Calculated properties

Compound	Space group	System	Method	Remark	Result	experiment
La2Rh4Sn3Sb	P-4m2	-	r2SCAN	-	bulk modulus 120 GPa	-
KInSnP2	R3m	-	r2SCAN	-	computed Kane energy of the transition across the least direct gap 1.47 eV	-
NbW2CoAl2	Pmma	-	HSE06	-	density of states within about 0.4 eV of the Fermi level 0.496 states/eV per atom	-
I4/mmm Ca4Bi2O(001) on P42/mnm MgF2(100)	-	-	r²SCAN+rVV10	-	work of separation 0.804 J/m²; shortest distance across 2.25 Å; interface dipole -0.455 eV	-
Mg5Co	P4/mmm	-	PBEsol	-	lowest optical phonon at the zone centre (negative if imaginary) 87.79 cm⁻¹; resistivity from phonons at 300 K (in the basal plane) 7.085 μΩ cm; resistivity from phonons at 300 K (along c) 6.683 μΩ cm; electron-phonon coupling constant λ 0.184; electrons' mean free path at 300 K 19.18 nm	-
MnAg3Au4	I4/mmm	-	r2SCAN	-	states at Fermi level with spin-orbit coupling 0.29 per eV per atom	-
CaVO(AsO4)	P21	-	r2SCAN	-	effective density of valence states at 300 K 2.5e+20 per cm³; distance to the next valence band of its spin 0.00 eV	-
Ba2PuO5	C2/c	-	r²SCAN+U	-	electrons per atom (filled shells, O 2p) 4.8; band centre from the valence band top (filled shells, O 2p) -2.41 eV	-
Al2S2Se	Imm2	at the lattice parameters of Ga2S2Se	r²SCANh	-	computed band gap 2.23 eV	-
Hf2ZnGa	Amm2	-	r2SCAN	-	field gradient Vzz (Zn) 4.37 ×10²¹ V/m²; field gradient's asymmetry (Zn) 0.27; quadrupole coupling size (Zn) 12.9 MHz; highest NQR line (Zn) 3.81 MHz; field gradient Vzz (Ga) 6.33 ×10²¹ V/m²; field gradient's asymmetry (Ga) 0.03	-
wurtzite BP	P63mc	-	GFN1-xTB (tight binding)	without LO-TO splitting	highest zone-center phonon frequency 789 cm-1	BP (zinc blende, F-43m): highest zone-centre phonon = 794 cm⁻¹ (300 K, Raman scattering)
BiMg2AlO6	R3	-	r2SCAN	-	highest polar longitudinal frequency 704 cm-1	-
PdCu	P4/mmm	at the lattice parameters of AuCu	HISS+SOC	-	lowest optical phonon at the zone centre (negative if imaginary) 133.1 cm⁻¹	-
BiInSe3	R3m	scheme: MBD-FI, parts: layers	HSE06 without dispersion (on r²SCAN's structures)	-	exfoliation energy in HSE06 without a dispersion term 0.9 meV/Å²	-
Ba3As14	P21/c	S_As defect, lattice site 4e (0.39, 0.56, 0.82), growth environment where the defect forms most readily	r²SCAN+rVV10 with HSE06 band edges	-	formation energy with Fermi level at valence band top (charge +1) 0.67 eV; formation energy with Fermi level at valence band top (charge 0) 1.60 eV; formation energy with Fermi level at valence band top (charge -1) 2.95 eV	-
RbNaMgSb	P4/nmm	-	r2SCAN	-	least plasma energy over polarisations 0.19 eV; ratio of the second-greatest to the greatest of the three principal plasma energies 1; share of sunlight that a flat surface absorbs 71 %; plasmonic quality −ε1/ε2 at 555 nm 0.00; reflectance at 555 nm 24 %	-
AgGa8Al6	P-3	-	r2SCAN	-	electrons per atom (filled shells, Ag 4d) 9.7; band centre from the Fermi level (filled shells, Ag 4d) -5.79 eV; electrons per atom (filled shells, Ga 4s) 1.1; band centre from the Fermi level (filled shells, Ga 4s) -5.97 eV; electrons per atom (filled shells, Ga 4p) 2.0; band centre from the Fermi level (filled shells, Ga 4p) -3.97 eV	-
zinc telluride/Cd0.625Hg0.375Se heterostructure (substrate: GaSb(001))	-	-	HSE06 with spin–orbit coupling	-	electron barrier from the first layer into the second -1.774 eV; hole barrier from the first layer into the second 0.520 eV; computed first layer's gap 1.959 eV; computed second layer's gap 0.705 eV	-
double perovskite La2ZnIrO6	-	-	r2SCAN	-	elastic constant (C44) 72.2 GPa; elastic constant (C55) 45.0 GPa; elastic constant (C66) 57.2 GPa; elastic constant (C15) 6.9 GPa; elastic constant (C25) 1.9 GPa; elastic constant (C35) -9.0 GPa	-
Ag4SiO4	P42/n	F_O defect, in equilibrium with the host's decomposition products	r²SCAN with HSE06 band edges	-	formation energy with Fermi level in mid gap 1.22 eV	-
Sc3RuGa3	C2/m	-	r2SCAN	-	electrons per atom (filled shells, Ga 4p) 2.4; band centre from the Fermi level (filled shells, Ga 4p) -2.48 eV	-
Hf3Ti2Al3	P63/mcm	-	r2SCAN	-	largest atomic moment 0.54 μB; magnetisation 0.00 T; size of the spin polarisation at Fermi level 0.00 %; lead of parallel spins over the best other order -4 meV per magnetic atom	-
CdBeTe2	I-42d	(110) surface	r²SCAN+rVV10	-	surface semilocal ionisation energy 5.42 eV; surface semilocal electron affinity 3.22 eV	-
Sc3AgAl2	P4/mmm	on the lattice of Sc3CuAl2	LDA	-	density of states within about 0.2 eV of the Fermi level 0.660 states/eV per atom	-